zinc-blende GaP in F-43m
functional: PBE0
calculated direct band gap: 3.421 eV
experimental value: smallest direct gap = 2.78 eV (zincblende, 300 K, at zone centre)

AlN, ε_biax = +2% in the (0001) plane, all other strains zero
functional: GW (G0W0 from PBE)
calculated direct band gap: 5.311 eV
experimental value: unstrained AlN (2H, P63mc): band gap = 6.2 eV (direct)

tetragonal LaDy₃V₄O₁₆ in P-4m2
functional: DFT-r2SCAN
E_f: -3.29 eV/atom

CaRu2Ga2 in I4/mmm
functional: DFT-r2SCAN
D_calc: 7.01 g cm⁻³
atomisation energy per atom: 4.37 eV/atom
DOS at the Fermi level: 0.58 per eV per atom

B2 MgAg, +1.5% (001) biaxial strain
functional: PET-MAD-S 1.6 (machine-learned potential)
remark: without LO-TO splitting
highest Γ-point phonon frequency: 203 cm^-1

orthorhombic La₃BS₆ in Cmc2₁
functional: DFT-r2SCAN
hydrostatic piezoelectric coefficient d_h: 5.1 pC/N
minimum principal piezoelectric strain coefficient for a field along the polar axis: 0.7 pC/N
largest shear component of the piezoelectric tensor d_ij: 13.1 pC/N
max. thickness-shear k²: 2.9 %

monoclinic ZnBe₂F₆ in C2
functional: DFT-r2SCAN
D_calc: 2.96 g cm⁻³
signed distance to the hull of all other phases (positive above): 52 meV/atom
atomisation energy per atom: 4.74 eV/atom

tetragonal ScHfNiRh₅ in P4/mmm
functional: DFT-r2SCAN
remark: the magnetic order is undecided
net spin moment: 0.04 Bohr magnetons per atom

fluorite-type LuH2 in Fm-3m, +0.75% biaxial strain in the (001) plane
functional: DFT-r2SCAN
product of resistivity and electron mean free path in the ab plane: 13.93 10⁻¹⁶ Ω m²
ρ_0λ along c: 14.11 10⁻¹⁶ Ω m²
energy relative to the unstrained structure: 0.641 meV/atom
mean biaxial stress (tension positive): 1.270 GPa

hexagonal AcPtSb in P6₃mc
functional: r2SCAN+rVV10
D_calc: 10.76 g cm⁻³
atomisation energy per atom: 5.50 eV/atom
DOS at the Fermi level: 0.15 per eV per atom

CdTe, [111] axis strained uniaxially by -3%
functional: revTPSS
V/N: 34.8 Å3/atom
experimental value: unstrained CdTe (F-43m): volume = 34.01 Å³/atom (diffraction)

cubic Laves phase LaPt₂
functional: DFT-PBE
near-Fermi-level density of states (DOS, window half-width ≈ 0.2 eV): 0.390 states/eV per atom

Li5Nd3C2 in P4/mmm, compare: mixture
functional: DFT (LDA)
remark: 4f levels left out
LDA equilibrium volume: 21.62 Å3/atom
formation energy in the local density approximation: -0.020 eV/atom

rhombohedral Al₄C₃
functional: DFT-PBE
CBM effective mass: 0.35 m_0

hexagonal V₃PS₃ in P6₃/m
functional: DFT-r2SCAN
calculated VBM–CBM gap: 0.00 eV

hexagonal LaSeF in P6₃/mmc
functional: r2SCAN+D4
net spin moment: 0.00 Bohr magnetons per atom

δ-Al₃Ni₂ in P-3m1, [0001] axis strained uniaxially by +3%
functional: DFT-PBEsol
mean lateral strain ε_lat: -0.546 %

monoclinic WMo₃S₈ in Cm, nanosheet, layer number N = 1
functional: PBE+D3(BJ)
cleaving energy: 0.53 J/m²

Mg₂Br₃Cl, nanosheet
functional: DFT-PBEsol
average in-plane Young's modulus Y_2D: 28.50 N/m
E_mix (reference: MgCl₂ and MgBr₂ sheets of the same type): 12.16 meV/atom

rhombohedral CoNi in R-3m
functional: DFT-r2SCAN
D_calc: 9.22 g cm⁻³
signed distance to the hull of all other phases (positive above): 26 meV/atom
atomisation energy per atom: 4.68 eV/atom
DOS at the Fermi level: 0.91 per eV per atom

β-TeO₃
functional: r2SCAN+rVV10
D_calc: 6.42 g cm⁻³
signed distance to the hull of all other phases (positive above): -75 meV/atom
atomisation energy per atom: 3.78 eV/atom
experimental value: density = 5.07 g/cm³

InAl2N2Sb in I-4m2
functional: DFT-PBEsol
lowest optical phonon frequency at Γ (imaginary shown as negative): 79.29 cm^-1

Ba3SnTa2O9 in P63/m
functional: r2SCAN+rVV10
net spin moment: 0.00 Bohr magnetons per atom

tetragonal LiBaBiTe in I4/mmm
functional: r2SCAN+rVV10
optical transmission window width above the lowest-energy plasmon: 0.00 eV
chroma in the L*a*b* color space: 30
L*: 51
a*: 30
CIELAB b*: -2